* HfRhSi2 (Cmcm): r2SCAN cell volume per atom 16 Å³/atom
* triclinic europium rhodium fluoride (EuRhF₆) (No. 2): r²SCAN shifted to the HSE06 gap long-wavelength limit of the optical refractive index n_∞ 1.96, ε_∞ 3.85, refractive index at a wavelength of 589 nm 2.77, birefringence in the long-wavelength limit 0.307, birefringence at 589 nm 1.014, absorption threshold for vertical transitions at α = 1 μm⁻¹ 2.28 eV
* tetragonal Fr₂NaScBr₂Cl₄ (No. 139): HSE06 computed minimum vertical band gap 5.036 eV
* m-zirconia, complex formed by a nitrogen dopant on an oxygen site and a hafnium dopant on a zirconium site: HSE06 association energy ((Hf_Zr-N_O)[+4] from Hf_Zr[0] + N_O[+4], energy cost of separating the pair) 0.01 eV, association energy ((Hf_Zr-N_O)[+2] from Hf_Zr[0] + N_O[+2], energy cost of separating the pair) 0.04 eV, association energy ((Hf_Zr-N_O)[-1] from Hf_Zr[0] + N_O[-1], energy cost of separating the pair) 0.00 eV
* monoclinic intermetallic Au₄In₂Bi₃ (No. 12): r²SCAN+rVV10 main component V_zz of the EFG tensor at In 9.98 ×10²¹ V/m², asymmetry parameter η of the In EFG tensor 0.31, magnitude of the In quadrupole coupling constant 186 MHz, highest nuclear quadrupole resonance frequency of indium 30.8 MHz
* CuTaO3 (C2/m): r2SCAN m*_DOS (electrons) 7.6 m₀, conduction-band effective DOS at 300 K 5.3e+20 cm^-3, spacing of the two lowest CBs 0.28 eV, effective mass of a hole (m*_h) 21 m₀, m_h* (DOS) 17 m₀, 300 K effective density of valence-band states N_V 1.8e+21 cm^-3
* Ti5Al (Cmmm): PBEsol+DMFT largest lasting magnetic moment of any d shell in the paramagnetic regime 0.280 Bohr magnetons, maximum instantaneous local moment of a d shell 1.687 Bohr magnetons, ratio of the quasiparticle effective mass to the band mass 1.254
* orthorhombic intermetallic SrMgPd₂In₄ (No. 38): r2SCAN cell volume per atom 23 Å³/atom
* orthorhombic PN₂F₅ (No. 71): rev-vdW-DF2 (remark: doubtful: two programs disagree under rev-vdW-DF2) E_form -1.9 eV/atom
* Hf₂CSe MAX phase: r2SCAN computed bandgap energy 0.0 eV
* zincblende aluminum nitride, vanadium dopant on an aluminum site: r²SCAN with HSE06 band edges emission FWHM at 300 K for electron capture in charge state +2 0.65 eV
* orthorhombic Sr₂La₂MgMnO₈ (No. 25): HSE06 computed bandgap energy 3.8 eV
* tetragonal intermetallic Co₄Pt (No. 87), (231) facet: r2SCAN electron work function 4.7 eV
* rhombohedral Cu₃Ni(OH)₆Cl₂ (No. 166): r²SCAN+U hole effective mass in the ab plane 8.6 m₀, m_h* (∥ c) 11 m₀
* Sr2CdGe2OS6 (P-421m): revTPSS E_form -1.3 eV/atom
* Heusler Co₂TiSn: r²SCANh E_form -0.4 eV/atom; vs measured: formation enthalpy -154 kJ/mol, or -0.398 eV/atom (powder, 298 K, high-temperature direct synthesis calorimetry)
* Im-3m Nb(110) on Pnma Zr3N4(101): r²SCAN+rVV10 with HSE06 band edges (remark: this method failed a lab check: a barrier's change between two metals on one substrate) Schottky barrier Φ_n -0.0617 eV, Schottky barrier Φ_p 2.02 eV
* monoclinic InPSe₂S₂ (No. 5): r²SCAN and r²SCAN+rVV10 (remark: signs depend on the cell's orientation) electronic contribution to the electro-optic coefficient r61 -3.62 pm/V, electronic contribution to the electro-optic coefficient r12 -3.75 pm/V, electronic contribution to the electro-optic coefficient r32 3.37 pm/V, electronic contribution to the electro-optic coefficient r41 3.37 pm/V, electronic contribution to the electro-optic coefficient r52 3.59 pm/V, electronic contribution to the electro-optic coefficient r63 3.53 pm/V
* orthorhombic intermetallic Pd₂Au₅Ga (No. 55): r2SCAN unscreened intraband plasma energy 5.11 eV, smallest principal value of unscreened ħω_p 4.56 eV, −ε_1/ε_2 at 633 nm 0.62, fraction of incident sunlight absorbed by an opaque specimen 31 %, T_lum (film thickness 10 nm) 32 %, hyperbolic window width 0.00 eV
* orthorhombic barium gallate (No. 36): r2SCAN (remark: signs depend on the cell's orientation) electronic contribution to the electro-optic coefficient r42 0.71 pm/V, electronic contribution to the electro-optic coefficient r23 0.70 pm/V, electronic contribution to the electro-optic coefficient r33 -0.93 pm/V, electronic contribution to the electro-optic coefficient r13 0.17 pm/V, electronic contribution to the electro-optic coefficient r51 0.16 pm/V
* tetragonal Cs₅P₂I (No. 140): r²SCAN+rVV10 ΔE_hull 9 meV/atom, cohesive energy per atom 2.33 eV/atom, mass per unit volume 4.03 g/cm3, formation energy per atom including spin-orbit coupling -0.774 eV/atom
* monoclinic zirconyl sulfate (No. 15): r2SCAN effective mass of electrons 3.00 m₀
* TaMo6 (R-3m): r2SCAN computed bandgap energy 0.0 eV
* monoclinic Y(CN₂)F (No. 11), nitrogen vacancy, position 2e, fractional coordinates 0.56, 0.25, 0.78, with the crystal's decomposition phases as atomic reservoirs: r²SCAN with HSE06 band edges (remark: further charges may be stable) energy of formation for net charge +1 with the electron chemical potential at the VBM -0.68 eV, energy of formation for net charge 0 with the electron chemical potential at the VBM 3.07 eV, energy of formation for net charge -1 with the electron chemical potential at the VBM 7.23 eV